{"compound": "Li₃NbO₄", "space_group": "P2/c", "system": "lithium-site vacancy (VLi), Wyckoff position 2f (0.5, 0.87, 0.25)", "method": "r²SCAN with HSE06 band edges", "remark": "further charges may be stable", "emission FWHM at room temperature for electron capture in charge state 0 [eV]": 0.81}
{"compound": "CoTe₂V", "space_group": "Cmce", "method": "r²SCAN+rVV10", "size of the spin moment per cobalt atom with spin-orbit interaction included [μ_B]": 1.54, "size of the spin moment per vanadium atom with spin-orbit interaction included [μ_B]": 1.70}
{"compound": "Ni3InSn2", "space_group": "P6/mmm", "system": "-3% biaxial strain in the (0001) plane", "method": "DFT-HSE06", "near-Fermi-level density of states (DOS, window half-width ≈ 0.2 eV) [states/eV per atom]": 0.232, "E_strain [meV per atom]": 25.25, "average in-plane stress (tensile positive) [GPa]": -8.582}
{"compound": "As₂S₅", "space_group": "C2/c", "system": "holes", "method": "r²SCAN with spin–orbit coupling", "S (900 K, doping 1e+18 cm⁻³) [μV/K]": 749, "S (900 K, doping 1e+19 cm⁻³) [μV/K]": 552, "S (900 K, doping 1e+20 cm⁻³) [μV/K]": 355, "S (900 K, doping 1e+21 cm⁻³) [μV/K]": 168}
{"compound": "Br₈Mn₃Pb", "space_group": "R3̄m", "method": "r²SCAN+U+rVV10 shifted to the HSE06 gap", "static refractive index n(0)": 2.02, "ion-clamped dielectric constant": 4.07, "refractive index at 589 nm": 2.08, "birefringence in the long-wavelength limit": 0.075, "optical birefringence at 589 nm": 0.086, "Abbe number V_d": 23}
{"compound": "SrMg2BiSb", "space_group": "P3m1", "system": "electrons", "method": "HSE06 with spin–orbit coupling", "S (900 K, doping 1e+18 cm⁻³) [μV/K]": -557, "S (900 K, doping 1e+19 cm⁻³) [μV/K]": -452, "S (900 K, doping 1e+20 cm⁻³) [μV/K]": -259, "S (900 K, doping 1e+21 cm⁻³) [μV/K]": -92}
{"compound": "AuGaY₂", "space_group": "Amm2", "method": "DFT-r2SCAN", "stiffness coefficient c11 [GPa]": 129, "stiffness coefficient c12 [GPa]": 69.7, "stiffness coefficient c13 [GPa]": 56.2, "stiffness coefficient c22 [GPa]": 108, "stiffness coefficient c23 [GPa]": 48.9, "stiffness coefficient c33 [GPa]": 142}
{"compound": "EuBe13", "space_group": "Fm-3c", "method": "DFT-r2SCAN", "ΔH_f [eV/atom]": -0.12}
{"compound": "P6₃/mmc BaAgP (101̄2)/I4̄2d CdSnAs₂ (110)", "method": "r²SCAN+rVV10", "ideal work of separation (W_sep) [J/m2]": 1.15, "shortest distance across the interface [Å]": 2.53, "interface dipole potential step ΔV [eV]": -1.86}
{"compound": "HfMo₅", "space_group": "Cmmm", "method": "DFT-r2SCAN", "unscreened Drude plasma energy [eV]": 7.08, "lowest unscreened intraband plasma energy over electric-field directions [eV]": 6.92, "energy of the lowest plasmon mode [eV]": 11.07, "plasmonic quality factor −ε_1/ε_2 at 633 nm": 0.06, "solar-weighted absorptance of an optically thick sample [%]": 33, "luminous transmittance T_lum for a 10 nm thin film [%]": 15}
{"compound": "Ga₃Ni₂Y", "space_group": "P6/mmm", "method": "DFT-r2SCAN", "plasma frequency ω_p [eV]": 3.77, "root-mean-square Fermi velocity [×10⁵ m/s]": 4.47, "ρλ [×10⁻¹⁶ Ω m²]": 17.3, "lowest free-carrier plasma energy [eV]": 3.57, "largest principal value of ω_p [eV]": 4.15, "electrical resistivity times electron mean free path (ρ·λ) for transport along the best axis [×10⁻¹⁶ Ω m²]": 15.5}
{"compound": "As₂Hf₂Ti₃", "space_group": "C2/m", "method": "DFT-r2SCAN", "size of the As NMR quadrupolar coupling C_Q [MHz]": 40.6, "frequency of the uppermost As NQR line [MHz]": 21.9}
{"compound": "BaCaGeO₄", "space_group": "P2₁/m", "method": "DFT-r2SCAN", "mean net atomic charge of Ba from Bader analysis [e]": 1.62, "mean net atomic charge of Ca from Bader analysis [e]": 1.60, "mean net atomic charge of Ge from Bader analysis [e]": 2.34, "mean net atomic charge of O from Bader analysis [e]": -1.39}
{"compound": "FeCo6Pt", "space_group": "C2/m", "method": "DFT-r2SCAN", "nearest-neighbour spacing d(Co–Co) [Å]": 2.47, "minimum iron–cobalt bond distance d_min [Å]": 2.48, "minimum cobalt–platinum bond distance d_min [Å]": 2.56}
{"compound": "Sc₂Si₂W", "space_group": "P4/mbm", "method": "DFT-r2SCAN", "nearest-neighbour spacing d(Si–Si) [Å]": 2.43, "minimum tungsten–silicon bond distance d_min [Å]": 2.62, "minimum scandium–silicon bond distance d_min [Å]": 2.65}
{"compound": "Ge₁₅Ni₁₆Te", "space_group": "Pm", "method": "DFT-r2SCAN", "crystal density [g/cm3]": 8.19, "energy relative to the most stable decomposition products [meV per atom]": 31, "cohesive energy [eV/atom]": 4.45, "total density of states (TDOS) at E_F [per eV per atom]": 0.32}
{"compound": "NiO₃Si", "space_group": "C2/c", "method": "r²SCAN+U", "magnetization M [μB/atom]": 0.00}
{"compound": "MnSi2", "space_group": "I4/mmm", "method": "SevenNet-0 (machine-learned potential)", "volume [Å^3/atom]": 11.5}
{"compound": "MgHgS2", "space_group": "Pmc21", "method": "DFT-r2SCAN", "mean net atomic charge of Mg from Bader analysis [e]": 1.68, "mean net atomic charge of Hg from Bader analysis [e]": 0.60, "mean net atomic charge of S from Bader analysis [e]": -1.14}
{"compound": "Al₆MnSn₂", "space_group": "P6̄2m", "method": "DFT-HSE06", "remark": "doubtful; without LO-TO splitting", "highest Γ-point phonon frequency [cm⁻¹]": 316}
{"compound": "NiSiSr", "space_group": "P4/nmm", "method": "MACE-MPA-0 (machine-learned potential)", "volume [Å^3/atom]": 22.8}
{"compound": "HfMgPt", "space_group": "P4/nmm", "method": "DFT-r2SCAN", "absorptive part of the interband relative permittivity at 0.5 eV": 56, "absorptive part of the interband relative permittivity at 0.75 eV": 40, "absorptive part of the interband relative permittivity at 1 eV": 32, "absorptive part of the interband relative permittivity at 1.25 eV": 38, "absorptive part of the interband relative permittivity at 1.5 eV": 28, "absorptive part of the interband relative permittivity at 2 eV": 24}
{"compound": "CuIn5Te8", "space_group": "P-42m", "method": "r²SCAN+rVV10", "energy above the convex hull [meV per atom]": 7, "cohesive energy [eV/atom]": 3.07, "crystal density [g/cm3]": 5.76, "ΔE_f with SOC [eV/atom]": -0.391}
{"compound": "VP", "space_group": "Pnma", "method": "DFT-r2SCAN", "volume [Å^3/atom]": 13.5, "expt.": "VP (P63/mmc): volume = 13.62 Å³/atom (diffraction)"}
{"compound": "Rh₃Sc", "space_group": "P6₃/mmc", "method": "DFT-r2SCAN", "unscreened Drude plasma energy [eV]": 5.09, "lowest unscreened intraband plasma energy over electric-field directions [eV]": 5.01, "energy of the lowest plasmon mode [eV]": 10.16, "plasmonic quality factor −ε_1/ε_2 at 633 nm": 0.15, "solar-weighted absorptance of an optically thick sample [%]": 35, "luminous transmittance T_lum for a 10 nm thin film [%]": 16}
{"compound": "B₄Ba₅F₂O₁₂Zn₂", "space_group": "C2/c", "system": "T/K = 300", "method": "DFT-r2SCAN", "frequency ω at which the normalized cumulative κ_L reaches 50% [cm⁻¹]": 35, "frequency ω at which the normalized cumulative κ_L reaches 90% [cm⁻¹]": 85}
{"compound": "Ge₂SrZn", "space_group": "Cmcm", "method": "linear response in r²SCAN", "electron-phonon mass enhancement parameter λ": 0.65}
{"compound": "Sc2GeN", "space_group": "P63/mmc", "method": "MS-PBEl", "calculated band gap [eV]": 0.00}
{"compound": "Li₄O₆PbPt", "space_group": "C2", "method": "r²SCAN shifted to the HSE06 gap", "direct-transition absorption onset at α = 1 × 10⁴ cm⁻¹ [eV]": 3.58, "calculated energy difference ΔE (absorption onset minus band gap) [eV]": 0.47, "direct-transition absorption onset at α = 10 × 10⁴ cm⁻¹ [eV]": 3.83, "absorption coefficient at 589 nm from direct transitions [per μm]": 0.00, "ideal solar cell efficiency for a 0.5 μm thick absorber with direct absorption only [%]": 0.9}
{"compound": "Hg₂MgS₃", "space_group": "Imm2", "system": "holes", "method": "r²SCAN with spin–orbit coupling", "remark": "The undoped crystal's own electrons and holes change the coefficient by 10 μV/K or more up to 10¹⁸ per cm³ at 900 K, and the second set's often at heavier doping and lower temperature too. Those values hang on the gap, and on giving electrons and holes the same relaxation time. r2SCAN usually makes a gap too narrow. HSE06 gives these bands a gap of 1.53 eV", "maximum S²σ/τ at room temperature for abs(S) ≥ 100 μV/K [×10¹⁰ W/(m K² s)]": 12}
{"compound": "C₁₄H₁₄ClNO₂S", "space_group": "P1̄", "method": "r²SCAN+rVV10", "conduction-band effective mass at 17° from [101̄] [m₀]": 2.5, "conduction-band effective mass at 5° from [101] [m₀]": 3.9, "conduction-band effective mass at 13° to the b direction [m₀]": 8.1}
{"compound": "Sb₂Zn", "space_group": "Pna2₁", "method": "DFT-HSE06", "remark": "without LO-TO splitting", "highest Γ-point phonon frequency [cm⁻¹]": 207}